compound  space group  case  theory  remark  volume [Å³ per atom]  measured
Y6NiPdAg4  C2/m  -  r²SCAN  -  22.6  -
tetragonal Y4ScCu5  P4/mmm  -  r²SCAN  -  20.0  -
Y2CuSi  Amm2  -  r²SCAN  -  22.2  -
orthorhombic Rh3Pb  Fmmm  -  PBEsol  doubtful: it relaxed to a cell whose proportions differ from the given one's by over 8%  15.5  -
tetragonal ScPd5Al2  I4/mmm  -  r²SCAN  -  14.9  -
cubic zinc peroxide (ZnO2)  Fm-3m  -  PET-OMAD-S (machine-learned potential)  -  9.7  -
cubic Sc3GaO6  Ia-3  -  HSE06  -  11.4  -
YScTi2V2Ir4  C222  -1.5% biaxial strain in the (001) plane  r²SCAN  -  17.9  -
CaZnC2O6  R-3  -  r²SCAN  -  10.7  -
MnRhTe  F-43m  -  r²SCAN  -  19.3  -
orthorhombic Rb2AgF3  Immm  -  vdW-DF3-opt1  -  18.9  -
rhombohedral Cd3Hg2Se5  R3m  -  r²SCAN  -  29.1  -
delta-dinickel silicide  -  -  RPBE  -  11.3  volume 10.92 Å³/atom (diffraction)
2H-tungsten diselenide  P63/mmc  -  rev-vdW-DF2  -  20.6  volume 20.26 Å³/atom (diffraction)
cubic MgTiNi2  Fm-3m  -  r2SCAN-L  -  13.4  -
cubic boracite Mg3B7O13Cl  -  -  r²SCAN  -  9.1  volume 9.23 Å³/atom (diffraction)
cubic K4AgCu3F12  Im-3m  -  r²SCAN  -  13.9  -
monoclinic ZrTeS4  C2/m  -  r2SCAN+rVV10  -  23.9  -
CdI2-type silicon disulfide  -  -  PBEsol+D3(BJ)  -  16.8  SiS2 (I-42d): volume 21.34 Å³/atom (diffraction)
tetragonal Rh2ZnSi  P4/mmm  -  r²SCAN  -  13.0  -
InAlP2  P-4m2  at 2 GPa  MACE-MPA-0 (machine-learned potential)  -  23.0  -
orthorhombic GaAlBP3  Imm2  -  HSE06  -  17.3  -
tetragonal Rb2PtH4  P42/mnm  -  r²SCAN  -  20.7  -
cubic ZnPdP  F-43m  -  vdW-DF-cx  -  15.7  -